Simulation summary

According to HSE06, CaYCu$_{2}$Ga$_{4}$ in Amm2 (remark: doubtful: it includes the strain energy of another functional's geometry) has a ΔE$_{f}$ of -0.48 eV atom⁻¹.
At the r2SCAN+rVV10 with HSE06 band edges level, C2/m Ga4GeO8(001) on Imma Zn2SnO4(001) [spinel (100)] shows a band offset VBM(film) − VBM(substrate) of -0.46 eV and a band offset CBM(film) − CBM(substrate) of 0.97 eV.
According to r2SCAN, PuHfO$_{3}$ in Pnma has a distance to the convex hull of 99 meV atom⁻¹, a cohesive energy per atom of 7.02 eV atom⁻¹, a density ρ of 11.6 g/cm³ and a spin-orbit-corrected formation energy per atom of -3.341 eV atom⁻¹.
At the r2SCAN+rVV10 level, Y$_{6}$CTe$_{3}$Se$_{2}$ in C2/m shows a L* (CIELAB colour) of 56, an a* coordinate in CIELAB color space of -1, a CIELAB b* of -4 and a C* (CIELAB color) of 4.
At the r2SCAN+rVV10 level, ordered YTe$_{0.5}$Se$_{0.5}$ in P6$_{3}$/mmc shows a total DOS at the Fermi energy calculated with SOC of 0.27 per eV per atom.
At the r2SCAN level, LaMg$_{2}$Ag$_{2}$Sn$_{2}$ in R$\bar{3}$m shows a V$_{zz}$(La) of 1.92 ×10²¹ V/m², an asymmetry parameter of the electric field gradient at La of 0.00, a La quadrupolar coupling constant C$_{Q}$ (absolute value) of 9.56 MHz, a highest La NQR frequency of 2.05 MHz, a V$_{zz}$(Mg) of 0.44 ×10²¹ V/m² and an asymmetry parameter of the electric field gradient at Mg of 0.00.
According to HSE06, Li3Pt(OH)S2 in Immm has a computed energy band gap of 2.30 eV.
At the r2SCAN+U level, Ca$_{2}$FePdO$_{6}$ in P2$_{1}$/c shows an iron 3d occupation number per atom of 5.6, an occupied Fe 3d band center relative to the Fermi level of -5.73 eV, a palladium 4d occupation number per atom of 7.8, an occupied Pd 4d band center relative to the Fermi level of -3.96 eV, an oxygen 2p occupation number per atom of 5.1 and an occupied O 2p band center relative to the Fermi level of -2.55 eV.
At the PBEsol level, PbHfS$_{3}$ in R$\bar{3}$ (fixed BaHfS$_{3}$ cell) shows an energy at which optical absorption first reaches 10 per micrometre of 2.017 eV, a reflectance R at λ = 589 nm of 40.16 %, a refractive index at 589 nm of 4.353, an imaginary part of the refractive index at 589 nm of 0.667, a refractive index at 193 nm of 1.810 and an imaginary part of the refractive index at 193 nm of 1.754.
According to r2SCAN, Nb4Rh5As5 in I-4 has a mean atomic volume of 18.4 Å³/atom.
At the r2SCAN level, LaPtSnSi in P2$_{1}$/m shows a ⟨ε$_{2}$^inter⟩ (800–2500 nm) of 20.
According to HSE06, CeMg2Si2-type BaPd$_{2}$As$_{2}$ has a computed energy band gap of 0.00 eV. In the lab, BaPd2As2 (P4/mmm) shows a band gap of 0 eV (a metal, no gap).
According to r2SCAN, Na$_{5}$SbO$_{5}$ in C2 has a ΔE$_{f}$ of -1.70 eV atom⁻¹.
According to r2SCAN+rVV10, CrGeTe$_{4}$ in Imma has a total DOS at the Fermi energy calculated with SOC of 0.56 per eV per atom.
According to r2SCAN, a (100) slab of Ba$_{4}$Nb$_{14}$O$_{23}$ in Cmmm (Ba$_{2}$Nb$_{3}$O$_{8}$ termination above Nb$_{8}$O$_{7}$) has a tensile surface stress τ averaged over in-plane directions of 2.3 N/m.
At the r2SCAN level, La$_{3}$CoGa$_{10}$ in Pmmm shows an imaginary part of the interband dielectric function at 0.5 eV of 54, an imaginary part of the interband dielectric function at 0.75 eV of 36, an imaginary part of the interband dielectric function at 1 eV of 27, an imaginary part of the interband dielectric function at 1.25 eV of 26, an imaginary part of the interband dielectric function at 1.5 eV of 25 and an imaginary part of the interband dielectric function at 2 eV of 23.
At the r2SCAN + spin-orbit coupling level, Rb$_{4}$U$_{5}$O$_{16}$Cl$_{2}$ in P2$_{1}$/c shows a spin-splitting energy ΔE (VB) of 0.00 meV, a valence-band spin-splitting constant of 0.00 eV Å, a conduction-band spin splitting Δ$_{c}$ of 0.00 meV and a conduction-band spin-splitting coefficient α of 0.00 eV Å.
At the r2SCAN level, RuAsTe in P2$_{1}$/c (evaluated at temperature T = 600 K) shows a 50% thermal conductivity accumulation frequency at 100 nm grain size of 88 1/cm and a 90% thermal conductivity accumulation frequency at 100 nm grain size of 175 1/cm.
At the r2SCAN level, LaVN$_{2}$ in C2 shows a stiffness coefficient c$_{44}$ of 68.6 GPa, a stiffness coefficient c$_{55}$ of 62.5 GPa, a stiffness coefficient c$_{66}$ of 54.2 GPa, a stiffness coefficient c$_{15}$ of -11.8 GPa, a stiffness coefficient c$_{25}$ of 7.0 GPa and a stiffness coefficient c$_{35}$ of 1.9 GPa.
According to r2SCAN+rVV10, LaIrSb$_{2}$ in Cmmm has a total DOS at the Fermi energy calculated with SOC of 0.12 per eV per atom.
According to r2SCAN, Hf3Ti2Ga3 in P63/mcm has a ΔE$_{f}$ of -0.56 eV atom⁻¹.
At the r2SCAN+rVV10 with HSE06 band edges level, a cubic YbHg(110) contact to cubic InSb(110) (remark: this method failed a lab check: a barrier's change between two metals on one substrate) shows an n-SBH of -0.13 eV and a p-SBH of 0.21 eV.
At the r2SCAN level, KAcHfO$_{4}$ in I4mm shows a first-neighbor distance r(Hf–O) of 2.01 Å, a first-neighbor distance r(Ac–O) of 2.46 Å and a first-neighbor distance r(K–O) of 2.54 Å.
According to r2SCAN+U, Cs$_{2}$SrPuCl$_{6}$ in Pmmn has a computed direct band gap of 0.55 eV and a computed SOC-corrected band gap of 0.27 eV.